First-principles data

PBE run on CoZrCaSi (P4/nmm) finished: maximum local moment m_max = 0.19 μB, magnetization = 0.07 T, absolute value of the spin polarization at EF = 5 %, energy change from FM to the most stable non-FM ordering = 0.0 meV per magnetic atom
r²SCAN run on Gd2Ni2AlC (Immm) finished: maximum local moment m_max = 7.10 μB, magnetization = 1.73 T, absolute value of the spin polarization at EF = 36 %, energy change from FM to the most stable non-FM ordering = 32 meV per magnetic atom
r²SCAN run on Bi₂TcZr₆ (P-62m) (remark: the magnetic order is undecided) finished: maximum local moment m_max = 0.13 μB, magnetization = 0.03 T, absolute value of the spin polarization at EF = 30 %, energy change from FM to the most stable non-FM ordering = 3 meV per magnetic atom
r2SCAN+U run on TcCo₂O₄ (Imma) finished: maximum local moment m_max = 2.61 μB, magnetization = 0.45 T, energy change from FM to the most stable non-FM ordering = -75 meV per magnetic atom
r²SCAN run on FeV (P4/nmm) finished: maximum local moment m_max = 2.54 μB, magnetization = 0.00 T, absolute value of the spin polarization at EF = 0.0 %, energy change from FM to the most stable non-FM ordering = -6 meV per magnetic atom [lab value: FeV (CsCl type, ordered, Pm-3m): ordered moment = 1.14 μB (for Fe, approximate, derived from sublattice moments of 80% ordered sample); FeV (Pm-3m): net moment = 0.41 μB/atom (roughly)]
PBE run on Ta₂Hf₂Co₂O₁₁ (P-1) finished: maximum local moment m_max = 2.35 μB, magnetization = 0.00 T, energy change from FM to the most stable non-FM ordering = -37 meV per magnetic atom
r2SCAN+rVV10 run on CsMn2AsPo (I4mm) finished: maximum local moment m_max = 4.09 μB, magnetization = 0.00 T, energy change from FM to the most stable non-FM ordering = -335 meV per magnetic atom
r2SCAN+U run on Ni8O9 (P-1) (remark: the magnetic order is undecided) finished: maximum local moment m_max = 1.67 μB, magnetization = 0.44 T, absolute value of the spin polarization at EF = 100 %, energy change from FM to the most stable non-FM ordering = -10.9 meV per magnetic atom